- Ba₂CePaP₄ [P2/m, No. 10]: r2SCAN+rVV10 mean atomic volume 28.6 Å³ per atom
- RuPtNi2Ge2 [P4mm]: SevenNet-0 (machine-learned potential) lowest q = 0 optical phonon frequency ν_opt (minus sign if imaginary) 24.86 cm⁻¹
- VO₂ [Pmma, No. 51]: r2SCAN+U crystallographic density Dx 4.65 g/cc, energy above the convex hull of competing phases 8 meV atom⁻¹; vs experiment: VO2 (P21/c): density 4.654 g/cm³
- Sc₃WO₇ [C222₁, No. 20]: r²SCAN crystallographic density Dx 5.71 g/cc, energy above the convex hull of competing phases 106 meV atom⁻¹, E_coh 6.89 eV atom⁻¹
- monoclinic W₁₈O₄₉: optB86b-vdW a-axis length 14.100 Å, unit cell dimension b 3.803 Å, c-axis lattice parameter 17.780 Å, angle β between lattice vectors a and c 110.58 deg; vs experiment: a = 18.318, b = 3.783, c = 14.028 Å (diffraction structure refinement, on the paper's own axes)
- Cs3BiPu2Te6 [C2/m]: r2SCAN+rVV10 shifted to the HSE06 gap refractive index extrapolated to infinite wavelength 2.49, ε_inf 6.19, n(589 nm) 2.70, double refraction at long wavelengths 0.183, birefringence (λ = 589 nm) 0.285, E_onset (direct absorption, α = 1/μm) 2.45 eV
- BaMg₂Bi₂ [P3̄m1, No. 164], 600 K: r2SCAN+rVV10 lattice thermal conductivity along the a axis within a single 100 nm grain 2.4 W/(m·K), intragranular κ_lat along the b axis (grain size 100 nm) 2.4 W/(m·K), intragranular κ_lat along the c axis (grain size 100 nm) 2.2 W/(m·K)
- Rb2Al2Sb2O7 [P-3m1]: r²SCAN formation energy -2.33 eV atom⁻¹
- PON [Cc, No. 9]: HSE calculated VBM–CBM gap 6.84 eV
- Cu₂MgO₄ [Pbcm, No. 57]: r²SCAN density-of-states mass of conduction electrons 3.1 mₑ, conduction-band effective DOS at 300 K 1.3e+20 cm⁻³, spacing of the two lowest CBs 0.28 eV, effective mass (holes) 3.6 mₑ, mdh* 11 mₑ, effective density of states in the valence band at 300 K 8.9e+20 cm⁻³
- ordered SrIn₀.₅Al₁.₅ [Cm, No. 8]: r²SCAN L* (CIELAB colour) 82, CIELAB red-green coordinate a* -3, CIE b* 0.00, CIELAB chroma 3
- Al₄SiC₄ [Pnma, No. 62]: HSE mean atomic volume 11.1 Å³ per atom; vs experiment: Al4SiC4 (P63mc): volume 11.20 Å³/atom (298 K, diffraction)